Computed values

filled skutterudite Os4CeP12 / DFT-r2SCAN / max. atomic moment: 0.49 μ_B / spontaneous magnetization: 0.00 T / energy advantage of parallel spin alignment over the best alternative arrangement: -11 meV per magnetic atom
CrAlF6 (space group R-3) / r2SCAN+U / max. atomic moment: 2.41 μ_B / spontaneous magnetization: 0.39 T / energy advantage of parallel spin alignment over the best alternative arrangement: 0.0 meV per magnetic atom
InPt2Eu (space group Cmcm) / DFT-PBE / max. atomic moment: 6.61 μ_B / spontaneous magnetization: 0.00 T / magnitude of the spin polarization at the Fermi level: 0.0 % / energy advantage of parallel spin alignment over the best alternative arrangement: -3 meV per magnetic atom
CrNaP2S6 (space group Fdd2) / DFT-r2SCAN / max. atomic moment: 2.75 μ_B / spontaneous magnetization: 0.15 T / energy advantage of parallel spin alignment over the best alternative arrangement: 2 meV per magnetic atom
TiRbCl3 (space group P-6m2) / r2SCAN+rVV10 / max. atomic moment: 0.71 μ_B / spontaneous magnetization: 0.00 T / energy advantage of parallel spin alignment over the best alternative arrangement: -5 meV per magnetic atom
WKF6 (space group Imm2) / r2SCAN+U (remark: the magnetic order is undecided) / max. atomic moment: 0.42 μ_B / spontaneous magnetization: 0.08 T / energy advantage of parallel spin alignment over the best alternative arrangement: 0.0 meV per magnetic atom
KMnCr2S5 (space group C2/m) / DFT-r2SCAN / max. atomic moment: 3.54 μ_B / spontaneous magnetization: 0.00 T / magnitude of the spin polarization at the Fermi level: 0.0 % / energy advantage of parallel spin alignment over the best alternative arrangement: -21 meV per magnetic atom
CrMgAs2 (space group P-3m1) / DFT-r2SCAN / max. atomic moment: 2.78 μ_B / spontaneous magnetization: 0.40 T / magnitude of the spin polarization at the Fermi level: 34 % / energy advantage of parallel spin alignment over the best alternative arrangement: 7 meV per magnetic atom
CrCl2 (space group P21/c) / r2SCAN+U / max. atomic moment: 3.46 μ_B / spontaneous magnetization: 0.64 T / energy advantage of parallel spin alignment over the best alternative arrangement: 3 meV per magnetic atom; vs measured: CrCl2 (Pnnm): ordered moment 3.68 μB (for Cr, 4.2 K)
MoRh2O6 (space group P42/mnm) / DFT-PBE / max. atomic moment: 0.10 μ_B / spontaneous magnetization: 0.03 T / magnitude of the spin polarization at the Fermi level: 12 % / energy advantage of parallel spin alignment over the best alternative arrangement: 3 meV per magnetic atom
Cr3O5 (space group C2/m) / r2SCAN+U / max. atomic moment: 2.22 μ_B / spontaneous magnetization: 0.00 T / magnitude of the spin polarization at the Fermi level: 0.0 % / energy advantage of parallel spin alignment over the best alternative arrangement: -23 meV per magnetic atom
PuScBa2O6 (space group Fm-3m) / DFT-r2SCAN (remark: the magnetic order is undecided) / max. atomic moment: 2.77 μ_B / spontaneous magnetization: 0.23 T / energy advantage of parallel spin alignment over the best alternative arrangement: 1 meV per magnetic atom
PtCo5 (space group P-62m) / DFT-PBE / max. atomic moment: 1.80 μ_B / spontaneous magnetization: 1.45 T / magnitude of the spin polarization at the Fermi level: 67 % / energy advantage of parallel spin alignment over the best alternative arrangement: 152 meV per magnetic atom
AlMgCe3S7 (space group P63) / DFT-r2SCAN (remark: the magnetic order is undecided) / max. atomic moment: 0.99 μ_B / spontaneous magnetization: 0.13 T / energy advantage of parallel spin alignment over the best alternative arrangement: -7 meV per magnetic atom
PdCdCs2F6 (space group Fm-3m) / DFT-r2SCAN / max. atomic moment: 1.41 μ_B / spontaneous magnetization: 0.00 T / energy advantage of parallel spin alignment over the best alternative arrangement: -19 meV per magnetic atom
FeCdF4 (space group I41/a) / r2SCAN+U / max. atomic moment: 3.45 μ_B / spontaneous magnetization: 0.00 T / energy advantage of parallel spin alignment over the best alternative arrangement: -2 meV per magnetic atom
KNiCl3 (space group R-3c) / r2SCAN+U+rVV10 / max. atomic moment: 1.64 μ_B / spontaneous magnetization: 0.00 T / energy advantage of parallel spin alignment over the best alternative arrangement: -123 meV per magnetic atom
Fe3Sr2Ba3O12 (space group P1) / r2SCAN+U / max. atomic moment: 2.54 μ_B / spontaneous magnetization: 0.00 T / energy advantage of parallel spin alignment over the best alternative arrangement: -7 meV per magnetic atom
cesium hexachlorotechnetate (space group Fm-3m) / DFT-r2SCAN / max. atomic moment: 2.08 μ_B / spontaneous magnetization: 0.00 T / energy advantage of parallel spin alignment over the best alternative arrangement: -4 meV per magnetic atom
Mn3Ni2O8 (space group P-1) / r2SCAN+U / max. atomic moment: 2.56 μ_B / spontaneous magnetization: 0.46 T / energy advantage of parallel spin alignment over the best alternative arrangement: -48 meV per magnetic atom
Fe5Cu3S9 (space group P1) / DFT-r2SCAN / max. atomic moment: 3.38 μ_B / spontaneous magnetization: 0.00 T / energy advantage of parallel spin alignment over the best alternative arrangement: -413 meV per magnetic atom
ReTaBaNaO6 (space group F-43m) / DFT-r2SCAN / max. atomic moment: 1.25 μ_B / spontaneous magnetization: 0.00 T / magnitude of the spin polarization at the Fermi level: 0.0 % / energy advantage of parallel spin alignment over the best alternative arrangement: -198.4 meV per magnetic atom
MnRhSi (space group Pnma) / DFT-PBE / max. atomic moment: 3.31 μ_B / spontaneous magnetization: 0.98 T / magnitude of the spin polarization at the Fermi level: 33 % / energy advantage of parallel spin alignment over the best alternative arrangement: 5 meV per magnetic atom
NaMn2O4 (space group C2/m) / DFT-PBE / max. atomic moment: 3.13 μ_B / spontaneous magnetization: 0.45 T / magnitude of the spin polarization at the Fermi level: 100 % / energy advantage of parallel spin alignment over the best alternative arrangement: -62 meV per magnetic atom
cobalt(III) phosphate (space group I-4) / r2SCAN+U / max. atomic moment: 2.91 μ_B / spontaneous magnetization: 0.00 T / energy advantage of parallel spin alignment over the best alternative arrangement: -22.8 meV per magnetic atom; vs measured: CoPO4 (Pnma): ordered moment 3.1 μB (for Co, neutron powder diffraction)
Ti6HgTlN2 (space group Fm-3m) / DFT-r2SCAN / max. atomic moment: 0.32 μ_B / spontaneous magnetization: 0.00 T / magnitude of the spin polarization at the Fermi level: 0.0 % / energy advantage of parallel spin alignment over the best alternative arrangement: -4 meV per magnetic atom
YbRh6Si4 (space group P-6m2) / DFT-r2SCAN / max. atomic moment: 0.40 μ_B / spontaneous magnetization: 0.00 T / magnitude of the spin polarization at the Fermi level: 0.0 % / energy advantage of parallel spin alignment over the best alternative arrangement: -12 meV per magnetic atom
LaBiIrO6 (space group P21) / DFT-r2SCAN / max. atomic moment: 1.00 μ_B / spontaneous magnetization: 0.00 T / energy advantage of parallel spin alignment over the best alternative arrangement: -68 meV per magnetic atom
ZrMnSiH (space group P4/nmm) / DFT-PBE / max. atomic moment: 1.95 μ_B / spontaneous magnetization: 0.49 T / magnitude of the spin polarization at the Fermi level: 0.0 % / energy advantage of parallel spin alignment over the best alternative arrangement: 13 meV per magnetic atom
GdReB2 (space group Pnma) / DFT-r2SCAN / max. atomic moment: 6.98 μ_B / spontaneous magnetization: 1.59 T / magnitude of the spin polarization at the Fermi level: 26 % / energy advantage of parallel spin alignment over the best alternative arrangement: 7 meV per magnetic atom
FeMn3Te4 (space group I-42m) / r2SCAN+rVV10 (remark: the magnetic order is undecided) / max. atomic moment: 4.32 μ_B / spontaneous magnetization: 0.05 T / energy advantage of parallel spin alignment over the best alternative arrangement: -134 meV per magnetic atom
MoCrSr2O5 (space group I4mm) / DFT-r2SCAN / max. atomic moment: 2.30 μ_B / spontaneous magnetization: 0.00 T / magnitude of the spin polarization at the Fermi level: 0.0 % / energy advantage of parallel spin alignment over the best alternative arrangement: -35 meV per magnetic atom